DFT results

formula & symmetry & system & method & remark & result & measured \\
\hline
Mo3B2 & P4/mbm & - & r2SCAN & - & atomic volume 11 Å3/atom & - \\
V6Cr5Fe & Immm & - & r2SCAN & metallic, and in good metals electrons carry most of the heat & ratio of bulk modulus to shear modulus 2.08; longitudinal sound velocity 5.59 km s⁻¹; shear wave velocity 3.03 km s⁻¹; Debye sound velocity vD 3.38 km s⁻¹; Debye characteristic temperature 432 K; glass limit of κ_lat 1.2 W/(m·K) & - \\
Ti2VAg & P42/mmc & - & PET-MAD-S 1.6 (machine-learned potential) & without LO-TO splitting & ω_max(Γ) 307 cm^-1 & - \\
double perovskite Sr2MgMoO6 & I4/m & point defect Nb_Mo & r²SCAN with HSE06 band edges & - & zero-phonon line (ZPL) for electron capture at q = 0 2.64 eV; reorganization energy for electron capture by the q = 0 defect 1.02 eV; ⟨ħω⟩ (e⁻ capture, initial q = 0) 50 meV; lower limit of the Huang-Rhys parameter for electron capture at q = 0 20.5; classical energy barrier to non-radiative electron capture by the defect in charge state 0 0.64 eV; peak photon energy emitted if electron capture by the 0 charge state is radiative 1.62 eV & - \\
ilmenite AgSbO3 & R-3 & - & r2SCAN & - & atomic volume 14 Å3/atom & AgSbO3 (Fd-3m): volume 13.44 Å³/atom (298 K, diffraction) \\
Hf2Au deposited on c-BN(001) & - & - & r²SCAN with HSE06 band edges & this method failed its lab check & n-SBH 2.71 eV; p-SBH 3.07 eV & - \\
SnO2Se2Cl8 & C2/c & - & r²SCAN+rVV10 & - & tin electric field gradient (Vzz) 2.35 ×10²¹ V/m²; quadrupole asymmetry parameter for tin 0.77; oxygen electric field gradient (Vzz) 14.6 ×10²¹ V/m²; quadrupole asymmetry parameter for oxygen 0.27; absolute value of eQV_zz/h at the oxygen nucleus 9.07 MHz; highest NQR transition frequency for O 2.68 MHz & - \\
NbMnGe & P-62m & - & r2SCAN & - & Nb 4d PDOS at EF (states/eV/Nb atom) 0.88; Mn 3d PDOS at EF (states/eV/Mn atom) 0.62; Ge 4s PDOS at EF (states/eV/Ge atom) 0.008; Ge 4p PDOS at EF (states/eV/Ge atom) 0.10 & - \\
Li2TlCeBr6 & R3 & - & r²SCAN+U & - & nearest-neighbour bond length d(Li–Br) 2.69 Å; nearest-neighbour bond length d(Ce–Br) 2.93 Å; nearest-neighbour bond length d(Tl–Br) 3.22 Å & - \\
Tl2ZnI4 & P21 & - & r²SCAN+rVV10 & without LO-TO splitting & ω_max(Γ) 182 cm^-1 & - \\
Lu2MgGe2 & P4/mbm & - & r²SCAN+SOC & The undoped crystal's own electrons and holes change the coefficient by 10 μV/K or more up to 10²¹ per cm³ at 300 K, up to 10²¹ at 600 K and up to 10²¹ at 900 K, and the second set's often at heavier doping and lower temperature too. Those values hang on the overlap, and on giving electrons and holes the same relaxation time. r2SCAN can close a real gap. HSE06 gives these bands no gap & intrinsic a-axis conductivity per unit relaxation time (σa/τ) at T = 300 K 130 ×10¹⁸ per Ω m s; intrinsic a-axis conductivity per unit relaxation time (σa/τ) at T = 600 K 130 ×10¹⁸ per Ω m s; intrinsic a-axis conductivity per unit relaxation time (σa/τ) at T = 900 K 130 ×10¹⁸ per Ω m s; relaxation-time-normalized electrical conductivity of the undoped crystal parallel to the c axis at 300 K 250 ×10¹⁸ per Ω m s; relaxation-time-normalized electrical conductivity of the undoped crystal parallel to the c axis at 600 K 250 ×10¹⁸ per Ω m s; relaxation-time-normalized electrical conductivity of the undoped crystal parallel to the c axis at 900 K 250 ×10¹⁸ per Ω m s & - \\
ScB12 & Fm-3m & (111) facet, 3 B termination above Sc & r2SCAN & - & work function Φ 5.2 eV & - \\
Y2Mg3Pb3 & P63/mcm & - & r2SCAN & - & net magnetic moment μ 0.0 μ_B/atom & - \\
Fm-3m GeTe(110) on Ama2 Sr2SnS4(100) & - & - & r²SCAN+rVV10 & - & work of separation W_sep 0.469 J/m^2; closest atomic contact across the interface 2.47 Å; interface dipole potential 1.36 eV & - \\
ordered MgHf0.5Zr0.5O3 & R3 & - & r2SCAN & - & volumetric mass density 5.97 g/cc; energy relative to the most stable decomposition products 63 meV atom⁻¹; cohesive energy Ec 6.64 eV atom⁻¹ & - \\
TaRu deposited on 6H-SiC(000-1) & - & - & r²SCAN with HSE06 band edges & this method failed its lab check & n-SBH 0.85 eV; p-SBH 2.06 eV & - \\
Ca8N4Se & F-43m & - & r2SCAN & - & ΔE_hull 82 meV atom⁻¹; cohesive energy Ec 4.02 eV atom⁻¹; volumetric mass density 2.53 g/cc & - \\
Sc2FeRh5B2 & P4/mbm & - & PBEsol+DMFT & - & largest persistent d-electron local moment in the paramagnet 2.855 μB; maximum short-time (τ = 0) d-shell moment 2.994 μB & - \\
A-type La2O3 & - & N_O–v_La & HSE06 & shallow levels aren't counted & lowest charge at which the defect is stable -4 e & - \\
Cu3TcBr2F6 & C2/m & - & HSE06 & - & calculated bandgap Eg for a single spin orientation 1.73 eV & - \\
C12H15N3O7S & P21 & - & r²SCAN+rVV10 & - & sulfur electric field gradient (Vzz) 2.03 ×10²¹ V/m²; quadrupole asymmetry parameter for sulfur 0.96; absolute value of eQV_zz/h at the sulfur nucleus 3.40 MHz; highest NQR transition frequency for S 1.94 MHz & - \\
HfTa2 & P63/mmc & - & r2SCAN & - & net magnetic moment μ 0.0 μ_B/atom & - \\
MgCoPdO4 & Imma & for T = 300 K & r²SCAN+U & - & κL ∥ a (within one 100 nm grain) 10 W/(m·K); lattice thermal conductivity along the b axis within a single 100 nm grain 14 W/(m·K); lattice thermal conductivity along the c axis within a single 100 nm grain 8.4 W/(m·K) & - \\
ilmenite-type MnGeO3 & - & temperature: 300 & HSE06 & without scattering by spins & κL along the highest-κL direction (BTE, HSE06, 300 K) 11.32 W/(m·K); directionally averaged lattice thermal conductivity κL of the isotopically pure crystal at 300 K from the HSE06 phonon BTE 10.19 W/(m·K); a-axis lattice thermal conductivity at 300 K (BTE, HSE06) 11.32 W/(m·K); phononic thermal conductivity κph parallel to the crystallographic b axis at 300 K from the BTE at the HSE06 level 11.32 W/(m·K); lattice thermal conductivity along the c axis at 300 K (BTE, HSE06) 7.71 W/(m·K) & - \\